According to LDA, monoclinic Sn2SeS (Pm, No. 6) has a highest zone-center phonon frequency of the computed cell of 246.3 cm⁻¹. According to r²SCAN, Rb3BiNp2O9 (P-3m1) has an E above hull of 16 meV per atom, an E_coh per atom of 5.11 eV per atom, a D_calc of 7.36 g/cc and a formation energy E_f calculated with spin–orbit coupling (SOC) of -2.517 eV per atom. At the r²SCAN level, α-ZrSi (Pnma) shows an electron-phonon interaction constant λ_el-ph of 0.15, a relative contribution of the three lowest phonon branches to λ of 15 %, a superconducting T_c of 0.00 K, a T_c^aniso of 0.00 K, an electronic heat capacity coefficient renormalised by electron-phonon coupling of 1.2 mJ/(K² mol of formula units) and a spin-summed density of states at the Fermi energy of 0.22 per eV per atom. At the r²SCAN level, tetragonal PdPt7Ge2Bi2 (I4/mmm, No. 139) shows a R(450 nm) of 62 %, a R(550 nm) of 66 %, a R(633 nm) of 69 % and a R(650 nm) of 70 %. At the r²SCAN+SOC level, electrons in monoclinic SnC2O4 (tin(II) oxalate) (C2/c, No. 15) (remark: The electrons are so heavy that they may hop rather than move in bands, which the calculation assumes) shows a max. power factor/τ (T = 300 K) of 11 ×10¹⁰ W/(m K² s), a max. power factor/τ (T = 600 K) of 14 ×10¹⁰ W/(m K² s) and a max. power factor/τ (T = 900 K) of 13 ×10¹⁰ W/(m K² s). At the r²SCAN with HSE06 band edges level, an oxygen-site vacancy in monoclinic KAu(IO3)4 (C2, No. 5) (multiplicity 4, Wyckoff letter c, fractional position 0.03, 0.43, 0.2) (remark: further charges may be stable) shows a no-phonon line energy for electron trapping by the defect in charge state +1 of 2.01 eV, a lattice reorganization energy λ (e⁻ capture, initial q = +1) of 0.86 eV, an average vibrational quantum for electron capture by a centre of charge +1 of 47 meV, a S (Huang–Rhys, lower bound) for e⁻ capture at q = +1 of 18.3, a classical barrier for nonradiative electron capture in the +1 charge state of 0.39 eV and a photoluminescence peak energy for radiative recombination of a conduction-band electron with the defect in charge state +1 of 1.16 eV. According to r²SCAN+U, monoclinic Mn3(AsO4)2 (manganese(II) arsenate) (P21/c, No. 14) has an electron band mass of 0.39 m₀. According to r²SCAN, rhombohedral Mg12Ga6Sn (R-3, No. 148) has a L* value of 93, a color coordinate a* of 0.00, a colour coordinate b* of 0.00 and a chroma (C*_ab) of 0.00. At the r²SCAN+U+rVV10 level, tetragonal Rb2CuHgCl6 (I4/mmm, No. 139) shows an E above hull of 10 meV per atom, a D_calc of 4.02 g/cc and a formation energy E_f calculated with spin–orbit coupling (SOC) of -1.384 eV per atom. According to r²SCAN+rVV10, orthorhombic SrSbAs (Cmm2, No. 35) has a bandgap calculated with spin–orbit coupling (SOC) of 0.00 eV. At the r²SCAN level, the (110) facet of tetragonal Pt8Pd (I4/mmm, No. 139) (t_film = 11.7 Å) shows a mean nearest-neighbour distance of 2.748 Å, a geometric slab thickness excluding atomic radii of 9.707 Å and a shortest nearest-neighbor distance of 2.735 Å. At the r²SCAN+rVV10 level, monoclinic Tl2CdBr8 (C2/m, No. 12) shows an EFG V_zz (Tl) of -15.6 ×10²¹ V/m², an EFG asymmetry parameter η at the Tl site of 0.87, an EFG V_zz (Cd) of 2.61 ×10²¹ V/m² and an EFG asymmetry parameter η at the Cd site of 0.25. According to r²SCAN+U, triclinic Ti2V2O7 (P1, No. 1) has a m_h* (15° from c*) of 2.1 m₀, a hole effective mass m_h* at 17° from [010] of 5.2 m₀ and a m_h at 13° to the (100) plane normal of 16 m₀. At the r²SCAN level, orthorhombic Ti4Ga3Al (Pmmm, No. 47) shows an ω_p of 4.9 eV, a ⟨v_F²⟩^(1/2) of 0.47 ×10⁶ m/s, a spin-summed density of states at the Fermi energy of 0.64 per eV per atom, an electron-phonon interaction constant λ_el-ph of 0.34, a λ_tr of 0.37 and a phonon energy at which the cumulative transport electron-phonon coupling reaches half its total of 22 meV. At the r²SCAN level, tetragonal YZnGa2Al (I-4m2, No. 119) shows a ΔH_f of -0.5 eV per atom. At the r²SCAN level, orthorhombic Ba3CrN3 (Cmcm, No. 63) shows a Drude plasma energy ħΩ_p of 1.25 eV, a root-mean-square Fermi velocity of 1.90 ×10⁵ m/s, a resistivity–mean free path product (ρλ) of 66.1 ×10⁻¹⁶ Ω m², a minimum unscreened plasma frequency of 1.14 eV, a maximum plasma frequency of 1.37 eV and a best-axis ρλ of 57.2 ×10⁻¹⁶ Ω m². At the PET-OMat-S (machine-learned potential) level, PtAuBi3 (P21/m) (on the lattice of NiAuBi3) shows a frequency of the lowest Γ-point optical mode (negative values denote imaginary frequencies) of 30.43 cm⁻¹. At the GGA-PBEsol level, monoclinic La2CoAg (P21/m, No. 11) (uniaxial [010] strain of +0.75%) shows a volume per atom of 24 Å³/atom. According to LDA, neutral aluminum on the nickel site in rhombohedral CoNi2CuAl4 (R-3m, No. 166) (periodic cell with 32 atoms) has an electronic density of states near the Fermi level (within about 0.4 eV) of 0.379 states/eV per atom. Measurements on unstrained Ru (P63/mmc) find a volume of 13.55 Å³/atom (diffraction). According to EAM (force field), Ru (ruthenium) (uniaxial [11-20] strain of -1.5%) has a volume per atom of 13 Å³/atom. At the r²SCAN level, monoclinic La3IrIn (P21/m, No. 11) shows an electron occupation of the 5d subshell per lanthanum atom of 2.1, an occupied La 5d band center relative to the Fermi level of -1.86 eV, an electron occupation of the 4f subshell per lanthanum atom of 0.2, an occupied La 4f band center relative to the Fermi level of -1.77 eV, an electron occupation of the 5d subshell per iridium atom of 7.9 and an occupied Ir 5d band center relative to the Fermi level of -2.81 eV. At the r²SCAN level, tetragonal Sc2SiO5 (scandium oxyorthosilicate) (I41/amd, No. 141) (T/K = 600) shows a κ_lat of 5.0 W/mK, a lattice thermal conductivity without isotope scattering of 5.0 W/mK, a polycrystalline lattice thermal conductivity (100 nm grain size) of 4.4 W/mK, a phonon thermal diffusivity D_ph of 1.7 mm²/s, a volumetric heat capacity at constant volume of 2.99 MJ/(m³ K) and a heat-capacity-weighted anharmonic phonon linewidth as a percentage of frequency of 4.6. At the r²SCAN+rVV10 shifted to the HSE06 gap level, triclinic C15H11Br2CuN2O (P-1, No. 2) shows an index of refraction at 33° to the b-axis for a wavelength of 589 nm of 1.73, an index of refraction at 58° to the b-axis for a wavelength of 589 nm of 2.18 and a principal refractive index at 589 nm (axis inclined 29° to c) of 3.81. At the r²SCAN+rVV10 level, trigonal LaRhI (P-3m1, No. 164) shows an E_exf of 14.06 meV Å⁻². According to r²SCAN+U, monoclinic MnCl2F (C2/m, No. 12) has an electron effective mass m_e* at 30° from c of 0.47 m₀, a b-axis electron effective mass of 1.2 m₀ and a m_e* at 25° from [101] of 1.5 m₀. According to HSE, an oxygen self-interstitial in a-Hf12.5Al25O62.5 (mean value for the sites sampled) (remark: this method failed its lab check; a learned potential made the glass) has an E(0/-1) - E_VBM of 2.12 eV, an E_CBM - E(0/-1) of 3.61 eV, an E(-1/-2) - E_VBM of 1.57 eV, an E_CBM - E(-1/-2) of 4.16 eV, an E(0/-2) - E_VBM of 1.85 eV and an E_CBM - E(0/-2) of 3.88 eV. According to HSE, tetragonal InPuOTe2 (P4/nmm, No. 129) has a calculated band gap of 0.0 eV. At the r²SCAN level, La6ZnSi2 (Immm) shows a ΔH_f of -0.5 eV per atom. Experimentally, CaMn7O12 (rhombohedral quadruple perovskite, R-3) has a bulk modulus of 190 GPa (single crystal, 300 K, high-pressure single-crystal XRD). According to r²SCAN+U, cubic CaMn7O12 has a pressure coefficient of the highest-frequency mode of 4.7 cm-1/GPa, a −∂ln ν/∂ln V for the topmost phonon mode of 1.57, a minimum mode Grüneisen parameter for frequencies at or above 50 cm-1 of -0.1 and a modulus of volume elasticity of 199 GPa. At the r²SCAN+SOC level, tetragonal NdTe2 (neodymium ditelluride) (P4/nmm, No. 129) (remark: The undoped crystal's own electrons and holes change the coefficient by 10 μV/K or more up to 10²⁰ per cm³ at 300 K, up to 10²¹ at 600 K and up to 10²¹ at 900 K, and the second set's often at heavier doping and lower temperature too. Those values, of which some even have their sign reversed, hang on the overlap, and on giving electrons and holes the same relaxation time. r2SCAN can close a real gap) shows an intrinsic Seebeck coefficient along the a axis at room temperature of 1 uV/K, an intrinsic Seebeck coefficient along the a axis at 600 K of 2 uV/K, an intrinsic Seebeck coefficient along the a axis at 900 K of 1 uV/K, a S_c (undoped, 300 K) of -18 uV/K, a S_c (undoped, 600 K) of -38 uV/K and a S_c (undoped, 900 K) of -51 uV/K. According to GGA-PBEsol, monoclinic HgScOSe (C2/m, No. 12) has a frequency of the lowest Γ-point optical mode (negative values denote imaginary frequencies) of 14.78 cm⁻¹, an average ε_∞ of 10.14 and a n_avg (long-wavelength limit, mean over directions) of 3.184. At the r²SCAN level, cubic CoGa4 (Im-3m, No. 229) shows a bulk modulus B of 93 GPa.